{"compound": "wurtzite CdS", "method": "DFT-HSE06", "remark": "without LO-TO splitting", "highest zone-center phonon frequency [cm⁻¹]": 296, "experiment": "CdS (F-43m): highest zone-centre phonon = 246 cm⁻¹ (film, 4.1 nm, 100 K, in situ resonant Raman)"}
{"compound": "FeGe16Si6O44(PO4)", "space_group": "P1", "method": "DFT-HSE06", "calculated band gap [eV]": 4.85}
{"compound": "LaBiSb", "space_group": "Cmce, orthorhombic", "method": "r²SCAN+rVV10", "field gradient Vzz (La) [×10²¹ V/m²]": 4.99, "field gradient's asymmetry (La)": 0.55, "quadrupole coupling size (La) [MHz]": 24.8, "highest NQR line (La) [MHz]": 5.15, "field gradient Vzz (Bi) [×10²¹ V/m²]": -91.3, "field gradient's asymmetry (Bi)": 0.01}
{"compound": "wurtzite CuI", "space_group": "P6_3mc, hexagonal", "method": "r²SCAN+rVV10 and r²SCAN", "remark": "signs depend on the cell's orientation", "piezoelectric strain coefficient (d15) [pC/N]": -3.5, "piezoelectric strain coefficient (d31) [pC/N]": -1.4, "piezoelectric strain coefficient (d33) [pC/N]": 2.2}
{"compound": "BaHoFe2O5", "space_group": "Pmma, orthorhombic", "method": "r²SCAN+U", "shear modulus [GPa]": 63.4, "Young's modulus [GPa]": 166, "Poisson ratio": 0.31, "density [g/cm³]": 7.04, "hydrostatic bulk modulus [GPa]": 138, "universal anisotropy index": 1.0}
{"compound": "Fe2NF3", "space_group": "P2_1/c, monoclinic", "method": "r²SCAN+U", "net magnetic moment [μB per atom]": 0.00}
{"compound": "MgHfPd2", "space_group": "Fm-3m, cubic", "method": "r²SCAN+rVV10", "volume [Å³ per atom]": 16.8}
{"compound": "Sn(110)/BaNb4O6(100) junction, fit 3", "method": "r²SCAN+rVV10", "work of separation [J/m²]": 1.71, "shortest distance across [Å]": 2.81, "contact potential [eV]": 1.22}
{"compound": "CrSiTe3", "space_group": "R-3, rhombohedral", "method": "HSE06+D3(BJ)", "formation energy [eV per atom]": -0.42}
{"compound": "BiGa2S4", "space_group": "P4/nnc, tetragonal", "system": "vacant Ga site, 4d site at (0.25, 0.75, 0)", "method": "r²SCAN with HSE06 band edges", "remark": "further charges may be stable", "emission width at 300 K (hole capture at charge -2) [eV]": 0.59}
{"compound": "Hf3C2N", "space_group": "P-3m1, trigonal", "method": "DFT-r2SCAN", "calculated band gap [eV]": 0.00}
{"compound": "Ba7Au4P", "space_group": "Cm", "method": "DFT-r2SCAN", "mean Bader basin volume (Ba) [Å³]": 34.6, "mean Bader basin volume (Au) [Å³]": 49.1, "mean Bader basin volume (P) [Å³]": 44.1}
{"compound": "BaZnCl4", "space_group": "Pbcn, orthorhombic", "method": "DFT-r2SCAN", "net magnetic moment [μB per atom]": 0.00}
{"compound": "TaNb2S2Se4", "space_group": "P3m1", "system": "on the lattice of TaPt2S2Se4", "method": "DFT-r2SCAN", "density of states within about 0.2 eV of the Fermi level [states/eV per atom]": 0.758}
{"compound": "C13H20N2O", "space_group": "P-1", "system": "O vacancy", "method": "r²SCAN+rVV10 with HSE06 band edges", "remark": "further charges may be stable", "transition level above valence band (0/-1) [eV]": 3.17, "transition level below conduction band (0/-1) [eV]": 2.11}
{"compound": "double perovskite LiBa2ReO6", "space_group": "Fm-3m", "system": "electrons", "method": "HSE06 + SOC", "highest power factor over relaxation time (300 K) [×10¹⁰ W/(m K² s)]": 13, "highest power factor over relaxation time (600 K) [×10¹⁰ W/(m K² s)]": 31, "highest power factor over relaxation time (900 K) [×10¹⁰ W/(m K² s)]": 40}